We ran DFT (r2SCAN) on aluminum monosulfide (AlS) (Imm2, no. 44) and found that its convex hull distance ΔE_hull is 74 meV atom⁻¹, its cohesion energy is 4.24 eV atom⁻¹ and its mass density is 2.09 g cm⁻³.

We ran DFT (r2SCAN) on cubic double perovskite lead indium niobate and found that its mass density is 8.618 g cm⁻³, its mean NN distance is 2.177 Å, its lattice parameter a is 8.210 Å and its average In-site bond length (6 nearest neighbors) is 2.128 Å.

When Mg2CoIn (Cmcm, no. 63) is calculated with DFT (r2SCAN), the dNN(Co–In) is 2.63 Å and the dNN(Mg–Co) is 2.81 Å.

We ran DFT (r2SCAN) on BaIrAl4Si2 (P4/mmm) and found that its E_form is -0.60 eV atom⁻¹.

When chalcopyrite cadmium tin arsenide (I-42d, no. 122) is calculated with MACE-MPA-0+D3(BJ) (machine-learned potential), the wavenumber of the lowest-lying optical phonon at the Brillouin zone centre (negative if imaginary) is 24.36 cm⁻¹.

When Zr2Pt2S2Te5Se (Cm, no. 8) is calculated with DFT (r2SCAN), the wavenumber of the lowest-lying optical phonon at the Brillouin zone centre (negative if imaginary) is 52.29 cm⁻¹.

We ran DFT (r2SCAN) on Sr3Pd2Sn3 (C2/m, no. 12) and found that its ε2^inter(0.5 eV) is 51, its ε2^inter(0.75 eV) is 42, its ε2^inter(1 eV) is 33, its ε2^inter(1.25 eV) is 24, its ε2^inter(1.5 eV) is 18 and its ε2^inter(2 eV) is 11.

When Cu3NbTe2S2 (Cmm2) is calculated with DFT (r2SCAN), the average Bader charge of Cu is 0.32 e, the average Bader charge of Nb is 1.50 e, the average Bader charge of Te is -0.41 e and the average Bader charge of S is -0.83 e.

When Au4In (Imma) is calculated with DFT (r2SCAN), the volume-normalized absorption cross section of a small nanosphere in water (400–700 nm) is 19 μm²/μm³ and the volume-normalized absorption cross section of a small nanosphere in water (700–1350 nm) is 2.9 μm²/μm³.

When neutral Sn_Nb in Heusler NbNi2Sn (32-atom cell) is calculated with r2SCAN+rVV10 (remark: doubtful), the electronic density of states near the Fermi level (within about 0.4 eV) is 0.543 states/eV per atom.

When Ca4Pd4Sn3 (C2/c) is calculated with DFT (r2SCAN), the Ca 3d projected DOS at the Fermi level (states/eV per Ca atom) is 0.25, the Pd 4d projected DOS at the Fermi level (states/eV per Pd atom) is 0.19, the Sn 5s projected DOS at the Fermi level (states/eV per Sn atom) is 0.028 and the Sn 5p projected DOS at the Fermi level (states/eV per Sn atom) is 0.56.

When Ca2Pd5Zn2Ga (P4/mbm, no. 127) is calculated with DFT (r2SCAN), the lightness (L*) is 79, the a* (CIELAB colour) is 5, the CIE 1976 b* coordinate is 3 and the colour coordinate C* (CIELAB) is 6.

When Fe3NiSi (P213) is calculated with r2SCAN + spin-orbit coupling, the orbital moment per Fe atom (M ∥ a) is 0.046 μ_B and the orbital moment per Ni atom (M ∥ a) is 0.026 μ_B.

When cesium aluminum molybdate (CsAlMo2O8) (P-3m1, no. 164) is calculated with DFT (r2SCAN), the volume per atom is 18.1 A^3/atom. In experiments on it, the volume is 17.87 Å³/atom (diffraction).

When Ba2PbGeO6 (P2_1, no. 4) is calculated with DFT (r2SCAN), the effective mass of electrons is 0.57 m₀.

We ran r2SCAN+rVV10 on PtTi2Se6 (C2/m, no. 12) and found that its average Bader charge of Pt is 0.17 e, its average Bader charge of Ti is 1.73 e and its average Bader charge of Se is -0.60 e.

When TlCdTeCl (P3m1, no. 156) is calculated with r2SCAN+rVV10 shifted to the HSE06 gap, the long-wavelength limit of the optical refractive index n∞ is 2.44, the electronic contribution to the dielectric constant is 5.96, the n at 589 nm is 2.71, the birefringence Δn at long wavelengths is 0.228, the optical birefringence at 589 nm is 0.376 and the direct absorption onset at α = 1 μm⁻¹ is 2.52 eV.

We ran r2SCAN+rVV10 on C12H12N2 (P-1, no. 2) and found that its m* of holes at 7° from the c-axis is 4.4 m₀ and its effective mass of holes in a direction inclined at 13° to [1−10] is 27 m₀.

When a (100)-oriented K2CuTaO4 surface (P4/mmm, no. 123) is calculated with DFT (r2SCAN), the valence band maximum below the vacuum level is 3.03 eV.

When C6H16GaNO (P2_1, no. 4) is calculated with r2SCAN+rVV10, the dNN(N–H) is 1.04 Å, the dNN(H–C) is 1.09 Å, the dNN(C–O) is 1.41 Å and the dNN(Ga–O) is 1.88 Å.

We ran HSE06 + spin-orbit coupling on electron transport in Ag6Mo2O7ClF3 (P3m1, no. 156) and found that its Seebeck coefficient α for a doping density of 1e+18/cm³ at 600 K is -578 μV/K, its Seebeck coefficient α for a doping density of 1e+19/cm³ at 600 K is -381 μV/K, its Seebeck coefficient α for a doping density of 1e+20/cm³ at 600 K is -193 μV/K and its Seebeck coefficient α for a doping density of 1e+21/cm³ at 600 K is -52 μV/K.

When H_i in Bi3SbTe6 (R-3m, no. 166) (in the growth that favours it most) is calculated with r2SCAN+rVV10 with HSE06 band edges (remark: further charges may be stable), the ΔEf(q = +1) with the Fermi energy at the VBM is 1.18 eV and the ΔEf(q = -1) with the Fermi energy at the VBM is 2.43 eV.

When SrAgP (P6_3/mmc, no. 194) is calculated with r2SCAN + spin-orbit coupling (remark: The undoped crystal's own electrons and holes change the coefficient by 10 μV/K or more up to 10¹⁸ per cm³ at 600 K and up to 10¹⁹ at 900 K, and the second set's often at heavier doping and lower temperature too. Those values hang on the gap, and on giving electrons and holes the same relaxation time. r2SCAN usually makes a gap too narrow. HSE06 gives these bands a gap of 0.89 eV), the thermopower of the undoped material at room temperature assuming DOS-proportional scattering is 604 μV/K, the thermopower of the undoped material at 600 K assuming DOS-proportional scattering is 466 μV/K and the thermopower of the undoped material at 900 K assuming DOS-proportional scattering is 332 μV/K.

When La2Ge2Bi (P4/mbm, no. 127) is calculated with r2SCAN+rVV10, the mean La Bader volume is 24.0 Å3, the mean Ge Bader volume is 26.3 Å3 and the mean Bi Bader volume is 34.8 Å3.